First-principles data

Sb2SnTe4 (R-3m), Ru on the Sb site, 1 in 8 by HSE06 hybrid DFT → theoretical widest DOS gap near the Fermi level EF 0.323 eV, theoretical HOMO-LUMO energy gap ΔEHL 0.000 eV
IrGeP (Pmn21), neutral Ge vacancy, 24-atom cell by CAM-B3LYP → theoretical widest DOS gap near the Fermi level EF 2.914 eV, theoretical HOMO-LUMO energy gap ΔEHL 2.914 eV
Li2CdGeO4 (Pmn21), Bi substituting for Ge, 1 in 4 by revPBE0 (remark: doubtful) → theoretical widest DOS gap near the Fermi level EF 1.887 eV
ilmenite-type calcium stannate, Ga on the Sn site, 1 in 8 by LC-ωPBE (remark: doubtful: the run may have ended in a false, metastable or unconverged electronic or spin state) → theoretical widest DOS gap near the Fermi level EF 6.201 eV, theoretical HOMO-LUMO energy gap ΔEHL 0.000 eV, largest local magnetic moment (spin contribution) 0.259 μB; vs expt.: undoped CaSnO3 (R-3): band gap 4.4 eV (powder, optical absorption)
SrYAuSe3 (Cmcm), Lu substituting for Y, 16.7% Lu by r2SCAN meta-GGA → theoretical widest DOS gap near the Fermi level EF 1.582 eV, theoretical HOMO-LUMO energy gap ΔEHL 1.582 eV
H6PdRb2 (Fm-3m), Ba on the Rb site, 1 in 8 by DSH (remark: doubtful: the result may have an error that comes from the set-up or the analysis) → theoretical widest DOS gap near the Fermi level EF 4.806 eV
Al4As5Ga2Sb (Cm) by HSE06 hybrid DFT → theoretical widest DOS gap near the Fermi level EF 1.620 eV, theoretical HOMO-LUMO energy gap ΔEHL 1.620 eV
Cs3IrO4 (I4/mmm), Rh on the Ir site, 1 in 4 by HISS (remark: doubtful) → theoretical widest DOS gap near the Fermi level EF 1.674 eV